First-principles data

We ran r²SCAN+rVV10 on orthorhombic Ba2CuAsP in Pmmn and found that its calculated band-gap energy is 0.00 eV. When Ba2Ca2BiSbO in I4mm is calculated with HSE06 + spin-orbit coupling, the intrinsic a-axis conductivity normalised by the relaxation time τ at 300 K is 0.00091 ×10¹⁸ per Ω m s, the intrinsic a-axis conductivity normalised by the relaxation time τ at 600 K is 0.11 ×10¹⁸ per Ω m s, the intrinsic a-axis conductivity normalised by the relaxation time τ at 900 K is 0.64 ×10¹⁸ per Ω m s, the undoped electrical conductivity over relaxation time along the c axis at 300 K is 6.3e-05 ×10¹⁸ per Ω m s, the undoped electrical conductivity over relaxation time along the c axis at 600 K is 0.0073 ×10¹⁸ per Ω m s and the undoped electrical conductivity over relaxation time along the c axis at 900 K is 0.041 ×10¹⁸ per Ω m s. When Na2RuO3 in C2/m is calculated with r²SCAN, the cell volume per atom is 11.1 A^3/atom. Measurements on Na2RuO3 (C2/c) find a volume of 11.30 Å³/atom (diffraction). We ran r²SCAN on rhombohedral Ni2Pd2Zn3 in R-3m and found that its worst-axis ρ_0λ is 10.7 ×10⁻¹⁶ Ω m². We ran r²SCAN+rVV10 on a-In24.5Al6.3Ga5.9Sn2.8O60.6 (remark: a learned potential made the glass) and found that its average Z*(Al) is 2.83 e, its average Z*(Ga) is 2.93 e, its average Z*(In) is 3.25 e, its average Z*(O) is -2.07 e and its average Z*(Sn) is 3.99 e. When the interface between AlRu and a-Al2O3 is calculated with r²SCAN with HSE06 band edges (remark: a learned potential made the glass; doubtful), the φ_Bp is 4.551 eV. When SrCaMnTe3 in Cmcm is calculated with HSE06, the calculated minimum vertical gap between the valence and conduction bands is 2.31 eV and the calculated energy gap including spin-orbit interaction is 1.99 eV. When monoclinic iridium pentafluoride in C2/c is calculated with r²SCAN+rVV10, the maximum sphere-projected spin moment is 0.83 μB and the relative energy of the lowest-lying non-altermagnetic spin structure (lowest altermagnet taken as zero) is -1.4 meV per magnetic atom.